Calculated properties

ScVSi (P4/nmm)
functional: r²SCAN
density ρ: 4.14 g cm⁻³
energy relative to competing phases: 2 meV per atom
atomisation energy per atom: 5.14 eV/atom
density of states at the Fermi level: 0.50 per eV per atom

Rb2AgF4 (Cmce)
functional: r²SCAN
ΔEf: -2.31 eV/atom

PrLuO3 (Pnma)
functional: r²SCAN
static dielectric constant κ: 25.5

NpOsPt (Cm)
functional: GGA-PBE
V/N: 18.4 Å³/atom

RbNaNb2O6 (R3)
functional: r2SCAN+rVV10
static dielectric constant κ: 43.2

NiMnF8 (C2/m)
functional: r2SCAN+U
remark: the magnetic order is undecided
largest atom-resolved magnetic moment: 2.35 Bohr magnetons
volume magnetization μ0M: 0.00 T
magnitude of the spin polarisation P at the Fermi energy: 0.0 %
energetic preference for ferromagnetism over the lowest-lying alternative ordering: -46 meV per magnetic atom

ScRhS3 (P-1)
functional: r²SCAN
density ρ: 4.21 g cm⁻³
atomisation energy per atom: 5.02 eV/atom

Si2O3(OH)2 (Cmc21)
functional: DD-r2SCANH
theoretical energy band gap: 10.50 eV

GdPaPt2 (P21/m)
functional: r²SCAN
largest atom-resolved magnetic moment: 7.08 Bohr magnetons
volume magnetization μ0M: 0.00 T
magnitude of the spin polarisation P at the Fermi energy: 0.0 %
energetic preference for ferromagnetism over the lowest-lying alternative ordering: -6 meV per magnetic atom

β-indium monoselenide, two-dimensional structure, 1 layer
functional: rVV10
cleavage energy Ecl: 0.31 J/m2

ZrOF2·6H2O (P2/m)
functional: a learned potential, harmonic, on a structure that the potential relaxed and DFT didn't
lowest Γ-point optical phonon frequency from a machine-learned potential (negative if imaginary): 69 cm^-1
ω_max(Γ) (MLIP, no LO-TO splitting): 3590 cm^-1
minimum phonon frequency over cell-doubling q-points with a machine-learned interatomic potential (negative values denote imaginary frequencies): 28 cm^-1
frequency of the most unstable phonon mode with a machine-learned interatomic potential (negative, or 0 if all modes are stable): 0 cm^-1
highest phonon wavenumber calculated with a machine-learning force field: 3600 cm^-1
average phonon frequency from a machine-learning interatomic potential: 1107 cm^-1

LiCu3 (Pm-3m)
functional: GGA-PBE
remark: doubtful: it includes the strain energy of another functional's geometry
alloy formation energy referenced to the Fm-3m phases of lithium and copper: -12.15 meV per atom

CuI:S,Ag ([S] = 10^16 cm⁻³, [Ag] = 10^20.5 cm⁻³) grown at 350 °C with anion share 0.69
functional: VASP (PBEsol with hybrid band edges)
base-10 logarithm of the hole concentration per cm³: 19.07
acceptor level above the valence band maximum: 0.327 eV
compensating charge density (log10 of the value in cm⁻³): 18.34
log₁₀ of the solubility C_sol in cm⁻³: 18.21
thermodynamic supersaturation: -0.116 eV

K2CaF4 (I4/mmm)
functional: SevenNet-l3i5 (machine-learned potential)
shear modulus (VRH average): 20.47 GPa
Hill-averaged Young's modulus: 51.72 GPa
elastic stiffness constant C11: 79.62 GPa
elastic stiffness constant C12: 10.63 GPa
elastic stiffness constant C13: 19.03 GPa
elastic stiffness constant C33: 71.20 GPa

Rb3Mo7S14F3 (C2/m)
functional: r2SCAN+rVV10
magnetic moment: 0.00 μ_B/atom

ThAl2 (P6/mmm)
functional: MACE-MPA-0 (machine-learned potential)
shear modulus (VRH average): 60.12 GPa
Hill-averaged Young's modulus: 147.0 GPa
elastic stiffness constant C11: 201.9 GPa
elastic stiffness constant C12: 53.14 GPa
elastic stiffness constant C13: 65.15 GPa
elastic stiffness constant C33: 87.30 GPa

Mg2Ta7H11 (C2/m)
functional: r²SCAN
density ρ: 11.57 g cm⁻³
energy relative to competing phases: 93 meV per atom
atomisation energy per atom: 4.37 eV/atom
density of states at the Fermi level: 0.23 per eV per atom

NbMoBe4C4 (P63/mmc)
functional: r²SCAN
magnetic moment: 0.00 μ_B/atom

ZnSiN2 (zinc silicon nitride) (R-3m), -3% uniaxial strain along [1-100]
functional: PBE+D3
theoretical energy band gap: 2.25 eV

WTiMo2Te8 (Pmm2), neutral Te vacancy (V_Te) (next to 1 Mo and 2 Ti), 24-atom cell
functional: r2SCAN+rVV10
mean density of states in a window of roughly ±0.4 eV centred on EF: 0.215 states/eV per atom

L-SbOF (Pnma)
functional: r2SCAN+D4
density ρ: 5.40 g cm⁻³
energy relative to competing phases: -8 meV per atom

NaCuO2 (sodium cuprate(III)) (P4/mmm)
functional: GGA-PBE
magnetic moment: 0.18 μ_B/atom

RbK3F4 (Pm-3m)
functional: PET-OMAD-S (machine-learned potential)
bulk elastic modulus: 32 GPa

MoTe2 (Pmn21)
functional: r2SCAN+rVV10
V/N: 26.1 Å³/atom
experiment: MoTe2 (P63/mmc): volume 24.96 Å³/atom (diffraction)